DFT results

r2SCAN+U shifted to the HSE06 gap run on Y2MgNiO6 in #14 finished: refractive index n for 589 nm light polarised at 53° to the c axis = 2.45, principal refractive index at 589 nm (18° from a) = 2.48, nb(589 nm) = 2.50
HSE06 run on Sr3Cu2P4 in #12 finished: calculated bandgap = 0.00 eV
HLE16 run on RbMgCrBr6 in #149 (remark: doubtful) finished: hole effective mass (harmonic mean over directions) = 5.825 mₑ
HSE06 run on Na2HgSiS4 in #121 finished: density ρ = 3.426 g/cm^3, average nearest-neighbor distance ⟨dNN⟩ = 2.337 Å, a-axis lattice constant = 5.537 Å, cell length c = 12.74 Å, average distance from the S site to its first coordination shell = 2.132 Å
r2SCAN+U run on Li2CoGaF8 in #65 finished: electron density-of-states effective mass = 26 mₑ, effective DOS Nc (T = 300 K) = 3.4e+21 per cm³, separation between the lowest conduction band and the next one of the same spin = 0.19 eV, hole effective mass = 15 mₑ, hole density-of-states effective mass = 17 mₑ, NV (300 K) = 1.8e+21 per cm³
MACE-MPA-0 (machine-learned potential) run on AuPd in #156 finished: average volume per atom = 16.8 Å3/atom
r2SCAN+U run on Ba2Fe3HP6O22 in #2 finished: normalized volume derivative of the magnetic moment, (V/M)(dM/dV) = 0.00, K = 69.7 GPa
r2SCAN run on MgScAlO4 in #160 finished: most intense Raman peak = 426 1/cm, integrated intensity of the strongest Raman line as a percentage of the total = 52, scattering efficiency of the strongest Raman line = 36 ×10⁻⁹ per cm per sr, sum of the scattering efficiencies of all Raman lines = 69 ×10⁻⁹ per cm per sr, average electronic contribution to the dielectric constant = 3.41
PBE run on InBr3 in C2/m finished: a-axis lattice constant = 6.933 Å, b lattice parameter = 12.008 Å, cell length c = 7.583 Å, beta = 106.25 deg; vs observed: a = 6.646, b = 11.641, c = 6.633 Å (diffraction, on the paper's own axes)
r2SCAN run on CuInSiSe4 in I-4 finished: r2SCAN phonon thermal conductivity in the a direction at 300 K from Boltzmann transport theory = 4.39 W/m·K, b-axis κl at T = 300 K obtained by solving the BTE with the r²SCAN functional = 4.39 W/m·K, κph ∥ c (300 K, BTE, r2SCAN) = 6.28 W/m·K, r2SCAN BTE mean free path Λ50 at 50% thermal conductivity accumulation at 300 K = 104.6 nm, Tr(κL)/3 of the isotopically pure material at 300 K (BTE, r2SCAN functional) = 5.07 W/m·K, four-phonon (4ph) share of scattering among the phonons responsible for heat transport at 300 K from the Peierls–Boltzmann equation in r2SCAN = 13.9 %
r2SCAN + SOC run on Ag3TiF7 in #160, mobile holes (h⁺) (remark: The holes are so heavy that they may hop rather than move in bands, which the calculation assumes) finished: Seebeck coefficient S at T = 300 K and doping concentration 1e+18 cm⁻³ = 875 uV/K, Seebeck coefficient S at T = 300 K and doping concentration 1e+19 cm⁻³ = 676 uV/K, Seebeck coefficient S at T = 300 K and doping concentration 1e+20 cm⁻³ = 478 uV/K, Seebeck coefficient S at T = 300 K and doping concentration 1e+21 cm⁻³ = 279 uV/K
r2SCAN run on Li4GeS4 in Pnma finished: electron density-of-states effective mass = 1.3 mₑ, effective DOS Nc (T = 300 K) = 3.7e+19 per cm³, CB1–CB2 separation = 0.04 eV, hole effective mass = 1.6 mₑ, hole density-of-states effective mass = 2.1 mₑ, NV (300 K) = 7.6e+19 per cm³
r2SCAN run on ReCo5 in #59 finished: K0 = 243 GPa
r2SCAN run on Ge3N4 in P31c, neutral Ge vacancy, site 6c at 0.08 0.51 0, Ge-rich finished: total moment difference (final − initial) = 0.0 μ_B
HSE06 run on monoclinic Cu2SiS3 in Cc, interstitial Cu finished: (+1/-1) defect level above the top of the valence band = 1.76 eV, (+1/-1) defect level below the bottom of the conduction band = 0.69 eV
r2SCAN+rVV10 with HSE06 band edges run on 1L-SnSe2/1L-SnS (remark: unreliable, as it has next to no gap) finished: conduction band step from the bottom layer to the top layer = -1.49 eV
r2SCAN with HSE06 band edges run on Ag3Sn2Ge3P6 in #217, S_P defect, under the most favorable growth conditions for the defect (remark: further charges may be stable) finished: E_f(q = +1, EF = E_VBM) = 1.00 eV, E_f(q = -1, EF = E_VBM) = 1.90 eV
r2SCAN run on Pd13Tl9 in P-3m1 finished: palladium 4d occupation number per atom = 9.3, DOS-weighted average of E − EF over occupied Pd 4d states = -2.70 eV, thallium 6s occupation number per atom = 1.3, DOS-weighted average of E − EF over occupied Tl 6s states = -6.87 eV, thallium 6p occupation number per atom = 1.8, DOS-weighted average of E − EF over occupied Tl 6p states = -3.35 eV
PET-OMat-S (machine-learned potential) run on LiLu2RuO6 in #14 finished: lowest optical-branch frequency at the BZ center (negative for an imaginary mode) = 59.41 1/cm
r2SCAN run on Ca2Pt9Ga6 in #191 finished: volume-specific absorption cross-section σ_abs/V of a small sphere in H₂O (400–700 nm) = 19 μm²/μm³, volume-specific absorption cross-section σ_abs/V of a small sphere in H₂O (700–1350 nm) = 4.1 μm²/μm³
HSE06 run on K3Bi3NpSe8 in #166 finished: calculated min. direct gap = 2.16 eV
r2SCAN run on CdC2O4 in P21/c finished: cadmium 4d occupation number per atom = 10, DOS-weighted average of E − E_VBM over occupied Cd 4d states = -6.21 eV, carbon 2p occupation number per atom = 1.8, DOS-weighted average of E − E_VBM over occupied C 2p states = -6.50 eV, oxygen 2p occupation number per atom = 4.8, DOS-weighted average of E − E_VBM over occupied O 2p states = -3.52 eV
r2SCAN run on ordered TaGa1.5Al1.5 in #115 finished: real permittivity ε′ at 633 nm = 26, imaginary part of the relative permittivity at 633 nm = 24
r2SCAN + SOC run on C15H12N2O4 in #2 finished: spin splitting of the valence band = 0.00 meV, spin-splitting parameter α of the valence band = 0.00 eV Å, conduction-band spin splitting = 0.00 meV, linear spin-splitting coefficient of the conduction band = 0.00 eV Å
r2SCAN run on CdY2PbO6 in #146 (remark: doubtful) finished: hole effective mass (harmonic mean over directions) = 2.567 mₑ
r2SCAN run on YScPtAg in #99 finished: yttrium 4d occupation number per atom = 2.1, DOS-weighted average of E − EF over occupied Y 4d states = -2.44 eV, scandium 3d occupation number per atom = 1.8, DOS-weighted average of E − EF over occupied Sc 3d states = -2.38 eV, platinum 5d occupation number per atom = 9.0, DOS-weighted average of E − EF over occupied Pt 5d states = -3.63 eV
r2SCAN run on KNaCuCl3 in #63 finished: electron band mass = 0.43 mₑ
MGGAC run on Ba2In5Al3 in P-4m2, +1.5% biaxial strain in the (001) plane (remark: doubtful) finished: N(E) within ~0.2 eV of EF = 0.266 states/eV per atom
r2SCAN+U run on SnMo(PO4)2 in #12 finished: normalized volume derivative of the magnetic moment, (V/M)(dM/dV) = 0.04, K = 58.4 GPa
r2SCAN+U run on RbBiCu2F8 in #97 finished: average volume per atom = 15.0 Å3/atom
r2SCAN run on KTi5Se8(20-1) surface in #12, half a layer of K termination above Se finished: surface energy γ = 0.23 J/m²
HSE06 run on Li16O7(O2) in I4/mmm finished: calculated min. direct gap = 5.97 eV, density ρ = 2.05 g/cm^3, decomposition energy (negative if stable) = 51 meV per atom